With r2SCAN meta-GGA, we obtain for Ca2MgWO6 (calcium magnesium tungstate) (space group #225) a computed band gap of 3.2 eV.
Calculations on GdWRu4Si3 (space group P4/nmm) with r2SCAN meta-GGA yield a largest site-resolved magnetic moment of 7.06 μB, a magnetic polarization J of 0.00 T, a modulus of the electron spin polarization P(EF) of 0.0 % and an energy gain of the FM state over the most stable alternative spin configuration of -2 meV per magnetic atom.
Calculations on niccolite (nickel arsenide) (under biaxial strain of -2% in the (0001) plane) with revPBE yield a cell volume per atom of 15 Å3/atom. When unstrained NiAs (P63/mmc) is measured, the volume is 14.07 Å³/atom (diffraction).
Calculations on a (11-20)-oriented surface of Co2NiSi6 (space group #164) (film thickness 3.8 Å) with GGA-PBE yield a work function of 4.5 eV.